Computed values

[PET-OMat-S (machine-learned potential)] MgGeO3 (R32): volume = 10 Å³ per atom [experiment: MgGeO3 (C2/c): volume = 10.88 Å³/atom (293 K, diffraction)]
[HSE06+SOC] Rb2TeI6 (Fm-3m): undoped Seebeck coefficient with scattering by density of states (900 K) = -851 μV/K
[PBEsol] HfVZn (P4/nmm): resistivity times mean free path, ρλ (along c) = 30.49 10⁻¹⁶ Ω m²
[PBEsol] Y2Cu3Zn8Ga6 (R-3m): bulk modulus = 98 GPa
[r²SCAN] Ba2AuIn2 (Amm2): mean Bader basin volume (Ba) = 29.5 Å³, mean Bader basin volume (Au) = 33.9 Å³, mean Bader basin volume (In) = 37.8 Å³
[r²SCAN] HfZr2Sb3 (Cmcm): elastic constant (C44) = 45.9 GPa, elastic constant (C55) = 83.8 GPa, elastic constant (C66) = 77.5 GPa
[HSE06] Co3CuSe4S4 (C2/m) (remark: doubtful: it includes the strain energy of another functional's geometry): energy of formation = -0.2 eV per atom
[r²SCAN] Ce7Ni3 (P63mc): resistivity times mean free path along worst axis = 38.3 ×10⁻¹⁶ Ω m²
[HSE06] PdIn2 (I4/mcm) (remark: without LO-TO splitting): top optical phonon = 192 cm⁻¹
[r²SCAN] MgTi4N5 (I4/m): shear modulus = 205 GPa, Young's modulus = 492 GPa
[r²SCAN] La2OSe2 (P21/c), at 300 K: lattice thermal conductivity (a) = 2.0 W/(m K), lattice thermal conductivity (b) = 2.5 W/(m K), lattice thermal conductivity (c) = 2.4 W/(m K)
[r²SCAN] MgIn4Ga (Pmmm): electrons per atom (filled shells, In 5s) = 1.3, band centre from the Fermi level (filled shells, In 5s) = -5.04 eV, electrons per atom (filled shells, In 5p) = 2.0, band centre from the Fermi level (filled shells, In 5p) = -3.30 eV, electrons per atom (filled shells, Ga 4s) = 1.3, band centre from the Fermi level (filled shells, Ga 4s) = -5.22 eV
[r²SCAN, against HSE06's band edges] ordered In0.25Al0.75Sb (Pmc21), interstitial H: defect's donor level, below the conduction-band bottom = 0.95 eV, defect's acceptor level, above the valence-band top = 0.36 eV, defect's deepest level, from the nearer band edge = 0.36 eV, formation energy of interstitial H⁺ at the valence-band top = 1.52 eV
[r²SCAN] Sc6AuP2Se3 (C2/m): states at the Fermi level = 0.51 per eV per atom
[DD-PBE0] Sr5Bi2OTe (P4/mmm), pressurized to 4.5 GPa: calculated band gap = 1.0 eV
[HSE06] In4(P2S6)3 (P21/c): calculated band gap = 2.5 eV
[r²SCAN] ordered Fe2Si1.5Ge1.5 (C222), +0.75% [001] uniaxial strain: longest distance from Fe to its first shell of neighbours = 2.925 Å, mean transverse strain = -0.171 %
[r²SCAN] Mg2CdZnS4 (P-4m2): lowest optical phonon at the zone centre (negative if imaginary) = 55.49 cm⁻¹, mean electronic relative permittivity = 4.532, long-wavelength refractive index (mean over directions) = 2.129, birefringence (extraordinary less ordinary index) = -0.015
[r²SCAN+SOC] Hf2Co2In (Immm): orbital moments (spins along b, Co) = 0.075 μB, orbital moments (spins along b, In) = -0.001 μB, orbital moments (spins along a, Co) = 0.059 μB, orbital moments (spins along a, In) = -0.003 μB
[r²SCAN] Ti4GaC2 (010) surface (Cmcm), outermost layer half a plane of Ti, subsurface Ti: surface energy = 2.7 J/m²
[r²SCAN] ZnZr6N4 (Cmcm): elastic constant (C11) = 334 GPa, elastic constant (C12) = 138 GPa, elastic constant (C13) = 117 GPa, elastic constant (C22) = 325 GPa, elastic constant (C23) = 127 GPa, elastic constant (C33) = 325 GPa
[r²SCAN] MgPdAu (Cmcm) (remark: metallic, and in good metals electrons carry most of the heat): bulk over shear modulus = 2.84, longitudinal sound speed = 3.98 km/s, transverse sound speed = 1.95 km/s, mean sound speed = 2.19 km/s, Debye temperature = 256 K, minimum lattice thermal conductivity = 0.68 W/(m K)
[r²SCAN+rVV10] Cmcm CaAg(010) on P63/mmc K3Sb(0001), fit 4 (remark: this method failed a lab check: work of separation): work of separation = 0.397 J/m²
[r²SCAN] ZrMnIr (Imma): energy of formation = -0.7 eV per atom
[r²SCAN+rVV10] Ba7As4O (C2/m): elastic constant (C11) = 50.2 GPa, elastic constant (C12) = 15.9 GPa, elastic constant (C13) = 15.4 GPa, elastic constant (C22) = 56.8 GPa, elastic constant (C23) = 30.4 GPa, elastic constant (C33) = 46.4 GPa
[r²SCAN+SOC] NaV3(SO4)2(OH)6 (R-3m): spin magnetisation = 0.27 T
[r²SCAN] ordered Sb2Se1.5Te1.5, Pb atom occupying a Sb lattice site (site 2 of 4) in a sheet, 1 of 8 replaced: largest spin moment on one atom = 0.076 μB
[r²SCAN] Ba2LuZrHO5 (Pmc21): bulk modulus = 121 GPa
[r²SCAN+rVV10] Cu3P4S3I3 (Pnma): electron density of states mass = 3.9 m_e, effective density of conduction states at 300 K = 1.9e+20 per cm³, distance to the next conduction band = 0.00 eV, hole mass = 1.2 m_e, hole density of states mass = 1.1 m_e, effective density of valence states at 300 K = 3e+19 per cm³
[r²SCAN+rVV10] K3Y2NpTe6 (C2/m): electron mass (at 2° from a) = 0.40 m_e, electron mass (along b) = 0.50 m_e, electron mass (at 2° from the normal to the ab plane) = 0.77 m_e
[r²SCAN] Ho4RhIn (F-43m): reflectance (450 nm) = 57 %, reflectance (550 nm) = 49 %, reflectance (633 nm) = 45 %, reflectance (650 nm) = 47 %
[r²SCAN] V4MnRu3 (P4/mmm): net moment = 0.2 μB per atom